DFT results

Q: What does DFT-r2SCAN give for Li2O (P42/mnm) (+2% biaxial strain in the (001) plane)?
A: The total energy per atom referenced to zero strain is 2.583 meV/atom and the mean in-plane normal stress in the tension-positive convention is 2.886 GPa.

Task: estimate the DFT-r2SCAN result for Gd3BiO4Cl4 (Amm2).
Answer: volume magnetization μ0M 0.38 T

Task: estimate the DFT-r2SCAN result for HoAu2In (Fm-3m).
Answer: Drude plasma frequency 6.61 eV, rms electron group velocity at EF 9.53 ×10⁵ m/s and resistivity–mean free path product (ρλ) 11.4 ×10⁻¹⁶ Ω m²

Q: What does r2SCAN+rVV10 give for RbErZnTe3 (Cmcm)?
A: The me* (DOS) is 0.86 mₑ, the effective density of states in the conduction band at 300 K is 2e+19 per cm³, the energy separation to the next conduction band is 0.29 eV, the effective mass of a hole (m*h) is 0.43 mₑ, the mdh* is 0.70 mₑ and the NV (300 K) is 1.5e+19 per cm³.

Task: estimate the r2SCAN with spin–orbit coupling result for K2ZrI2Cl4 (I4/mmm).
Answer: valence-band spin-splitting energy 0.00 meV, VB spin-splitting coefficient α 0.00 eV Å, conduction-band spin splitting 0.00 meV and spin-splitting coefficient α for conduction electrons 0.00 eV Å

Task: estimate the DFT-r2SCAN result for BaPt4Ga2 (P42/mnm).
Answer: Drude plasma frequency 4.11 eV, rms electron group velocity at EF 4.95 ×10⁵ m/s, resistivity–mean free path product (ρλ) 15.8 ×10⁻¹⁶ Ω m², smallest principal plasma frequency 3.05 eV, plasma frequency along the direction where it is highest 5.67 eV and resistivity scaling figure of merit ρλ for the best axis 8.96 ×10⁻¹⁶ Ω m²

Task: estimate the r2SCAN+rVV10 with HSE06 band edges result for F vacancy in Sn5(BF4)F9 (P21/c) (site 4e at 0.12 0.02 0.5) (remark: further charges may be stable).
Answer: transition level ε(+/0) measured from the VBM 3.03 eV, transition level ε(+/0) measured down from the CBM 1.89 eV, transition level ε(0/-) measured from the VBM 3.06 eV and transition level ε(0/-) measured down from the CBM 1.86 eV

Q: What does DFT-r2SCAN give for InGaY2N4 (R3m) (+3.6% uniaxial strain along [11-20], other dimensions held)?
A: The lowest zone-center optical phonon frequency (negative if imaginary) is 52.52 cm-1.

Q: What does r2SCAN+rVV10 give for trigonal Sb2Te(0001) on orthorhombic AlGaN2(100) [wurtzite (11-20)] (remark: this method failed a lab check: work of separation)?
A: The ideal work of separation (W_sep) is 0.58 J/m².

Q: What does r2SCAN+rVV10 give for Cu2HgSnTe2Se2 (Fmm2)?
A: The Se-4p N(EF) per eV per Se atom is 0.034.

Task: estimate the DFT-r2SCAN result for Ta4V2C3As3 (C2/c).
Answer: D(EF) 0.45 per eV per atom

Q: What does r2SCAN+D3(BJ) give for LiBr (F-43m)?
A: The calculated width of the largest electronic gap close to EF is 5.738 eV and the calculated energy gap between occupied and unoccupied states is 5.738 eV.
In experiments on LiBr (rock salt, Fm-3m), the band gap is 7.6 eV (mostly low-temperature values).

Task: estimate the DFT-r2SCAN result for Na7Sr8Mn8SnH48 (Cm).
Answer: E_form -0.3 eV/atom

Q: What does DFT-r2SCAN give for Mg2AlTaN4 (Pmn21)?
A: The Al quadrupolar coupling constant CQ (absolute value) is 2.16 MHz, the position of the highest-frequency peak in the aluminum NQR spectrum is 0.603 MHz, the principal component of the electric field gradient at the tantalum site is 15.4 ×10²¹ V/m², the asymmetry parameter of the electric field gradient at Ta is 0.93, the Ta quadrupolar coupling constant CQ (absolute value) is 1183 MHz and the position of the highest-frequency peak in the tantalum NQR spectrum is 230 MHz.

Q: What does r2SCAN+U give for Ra2UPuO6 (Fm-3m)?
A: The E_form is -3.4 eV/atom.

Q: What does r2SCAN+rVV10 give for Fr2CdTe2 (Ibam)?
A: The principal component of the electric field gradient at the francium site is -7.86 ×10²¹ V/m², the asymmetry parameter of the electric field gradient at Fr is 0.99, the principal component of the electric field gradient at the cadmium site is -1.91 ×10²¹ V/m², the asymmetry parameter of the electric field gradient at Cd is 0.78, the principal component of the electric field gradient at the tellurium site is -22.3 ×10²¹ V/m² and the asymmetry parameter of the electric field gradient at Te is 0.08.

Task: estimate the DFT-r2SCAN result for β-potassium tetrafluoroargentate(II).
Answer: hydrostatic pressure coefficient of the energy gap -4.6 meV/GPa, calculated V(dE_g/dV) 0.16 eV, calculated hydrostatic deformation potential of the lowest direct gap (dE/d ln V) 2.10 eV, logarithmic volume derivative of the magnetic moment 0.06 and B 33.9 GPa

Q: What does DFT-r2SCAN give for cubic sodium aluminum hexahydride?
A: The volume is 11 Å³/atom.
Experimentally, Na3AlH6 (P21/c) has a volume of 10.59 Å³/atom (diffraction).

Q: What does DFT-r2SCAN give for BaCu4SbAs2 (P4/mmm)?
A: The ρ × λ (worst axis) is 38.5 ×10⁻¹⁶ Ω m².

Q: What does r2SCAN+rVV10 give for the In_Sn + Sn_In antisite pair in InSn2Br5 (I4/mcm) (charge: 0)?
A: The swap energy ΔE_swap for two nearby atoms is 0.23 eV.

Q: What does GFN1-xTB (tight binding) give for B5AlP5As (P3m1)?
A: The calculated band gap Eg is 0.8 eV.

Task: estimate the DFT-HSE06 result for a H self-interstitial (H_i) in LiMg2RuH7 (P63/mmc).
Answer: transition level ε(+/-) measured from the VBM 3.04 eV and transition level ε(+/-) measured down from the CBM 1.50 eV

Task: estimate the r2SCAN with spin–orbit coupling result for MoTe2 (P21/m) (remark: The undoped crystal's own electrons and holes change the coefficient by 10 μV/K or more up to 10²⁰ per cm³ at 300 K, up to 10²¹ at 600 K and up to 10²¹ at 900 K, and the second set's often at heavier doping and lower temperature too. Those values, of which some even have their sign reversed, hang on the overlap, and on giving electrons and holes the same relaxation time. r2SCAN can close a real gap. HSE06 gives these bands no gap).
Answer: Seebeck coefficient α at 300 K without doping -17 uV/K, Seebeck coefficient α at 600 K without doping -12 uV/K and Seebeck coefficient α at 900 K without doping -4 uV/K

Task: estimate the rVV10 result for C14H24Si2 (C2/m) (remark: doubtful).
Answer: directional harmonic mean hole mass ⟨1/mh*⟩⁻¹ 2.764 mₑ

Q: What does r2SCAN+rVV10 give for Ta(110) on Pt-ended PtCoO2(0001) (delafossite structure) (remark: this method failed its lab check)?
A: The separation work is 7.51 J/m², the metal–substrate work of adhesion Wa (not exceeding 2σ_metal) is 5.72 J/m² and the Young–Dupré contact angle is 0 deg.

Task: estimate the r2SCAN+rVV10 result for Sr2CaAs2 (Ibam).
Answer: distance to the convex hull 56 meV/atom, atomisation energy per atom 3.77 eV/atom and crystal density 3.82 g/cm^3

Task: estimate the r2SCAN+rVV10 result for Fd-3m ZnAl2O4(111) on C2/c Nb2O5(100).
Answer: shortest interatomic distance across the interface 1.82 angstrom

Task: estimate the r2SCAN+rVV10 result for amorphous Ti91Al9 oxide (remark: a learned potential made the glass).
Answer: phonon heat capacity Cv(100 K) in the harmonic approximation 0.233 J/g·K, phonon heat capacity Cv(150 K) in the harmonic approximation 0.390 J/g·K, phonon heat capacity Cv(200 K) in the harmonic approximation 0.517 J/g·K, phonon heat capacity Cv(250 K) in the harmonic approximation 0.614 J/g·K, phonon heat capacity Cv(300 K) in the harmonic approximation 0.686 J/g·K and phonon heat capacity Cv(400 K) in the harmonic approximation 0.779 J/g·K

Q: What does r2SCAN with HSE06 band edges give for interstitial O in Li4GeO4 (Cmcm) (in the growth that favours it most) (remark: further charges may be stable)?
A: The ΔEf(q = +1) with the Fermi energy at the VBM is 1.66 eV, the ΔEf(q = 0) with the Fermi energy at the VBM is 2.79 eV, the ΔEf(q = -1) with the Fermi energy at the VBM is 6.59 eV and the ΔEf(q = -2) with the Fermi energy at the VBM is 10.22 eV.

Task: estimate the PBEsol+DMFT at 600 K with a fixed double counting result for Fe6NiRh4Ga (I-4m2).
Answer: DMFT magnetic-ion character of the band-edge states (lesser of the two edge values, 0 if there is no gap or a broad band defines it) 0.00 % and DMFT lasting moment m averaged over the Fe sites 2.58 μ_B

Q: What does r2SCAN+rVV10 give for La6BiSb2As3 (C2/m)?
A: The elastic stiffness constant C46 is -9.7 GPa.

Q: What does BEEF-vdW give for In2AlP2As (P3m1)?
A: The median optical transition energy is 3.907 eV.